DFT results

Task: estimate the r2SCAN result for orthorhombic BaPtAl2 in Cmcm, no. 63.
Answer: net spin moment 0.00 μB/atom

Task: estimate the PET-MAD, by classical dynamics at 300 K result for orthorhombic LuIrSi in Pnma, no. 62 (temperature: 1200).
Answer: coefficient of linear thermal expansion (CLTE) at 300 K from MD simulations using a universal machine-learning potential 10.0 10⁻⁶/K

Q: What does PBEsol give for orthorhombic SrLaBi in Imm2, no. 44?
A: The cell volume per atom is 35.0 A^3/atom.

Task: estimate the r2SCAN result for NiPdBe2 in Fm-3m.
Answer: ΔH_f -0.48 eV atom⁻¹

Q: What does r2SCAN give for trigonal SrCaAu2Si2 in P-3m1, no. 164?
A: The largest atom-resolved magnetic moment is 0.07 μ_B, the magnetization is 0.05 T, the modulus of the electron spin polarization P(E_F) is 27 % and the E(lowest non-FM order) − E(FM) is 6 meV per magnetic atom.

Task: estimate the r2SCAN result for hexagonal KNb3O6 in P-62m, no. 189.
Answer: crystal density 4.42 g/cm^3, energy relative to the most stable decomposition products 87 meV/atom and atomization energy per atom 6.32 eV atom⁻¹

Experiment gives LiAlO2 (P41212) a = 5.169, c = 6.268 Å (γ) and a density of 2.55 g/cm³ (γ).
Q: What does PBEsol give for tetragonal γ-lithium aluminate?
A: The lattice parameter along the a axis is 5.173 Å, the lattice constant c is 6.265 Å, the crystal density is 2.611 g/cm^3, the mean nearest-neighbor separation is 1.807 Å and the shortest nearest-neighbor distance is 1.762 Å.

Measurements on YS (Fm-3m) find a density of 4.92 g/cm³ (cubic) and a = 5.466 Å.
Task: estimate the PBEsol result for B1 yttrium monosulfide.
Answer: crystal density 4.937 g/cm^3, mean nearest-neighbor separation 2.730 Å, lattice parameter along the a axis 5.460 Å and average nearest-neighbor distance at the 6-coordinate S site 2.730 Å

Q: What does r²SCAN+D4 give for rhombohedral BN9 in R3, no. 146?
A: The static dielectric constant κ is 2.7.

Q: What does r2SCAN give for tetragonal NaMn2Si2 in I4/mmm, no. 139?
A: The crystal density is 3.61 g/cm^3, the energy relative to the most stable decomposition products is 144 meV/atom, the atomization energy per atom is 3.49 eV atom⁻¹ and the density of states at the Fermi energy is 0.41 per eV per atom.

Task: estimate the r2SCAN result for orthorhombic PdBi in Cmcm, no. 63.
Answer: ΔH_f -0.25 eV atom⁻¹

Task: estimate the r2SCAN result for rhombohedral strontium nitride iodide in R-3m, no. 166.
Answer: crystal density 4.86 g/cm^3 and atomization energy per atom 3.71 eV atom⁻¹

Experimentally, MgAg (Pm-3m) at ambient pressure has a band gap of 0 eV (metallic, no gap).
Task: estimate the LDA result for B2 MgAg in Pm-3m, no. 221 (at 2.5 GPa).
Answer: calculated band-gap energy 0.00 eV

Task: estimate the r2SCAN result for monoclinic NaCa4(BO3)3 in Pm, no. 6.
Answer: ΔH_f -3.01 eV atom⁻¹

Q: What does PBE give for rhombohedral Sc2SnS in R-3m, no. 166?
A: The net spin moment is 0.00 μB/atom.

Task: estimate the PBE result for orthorhombic RbMnZrF7 in Cmcm, no. 63.
Answer: calculated min. direct gap 3.02 eV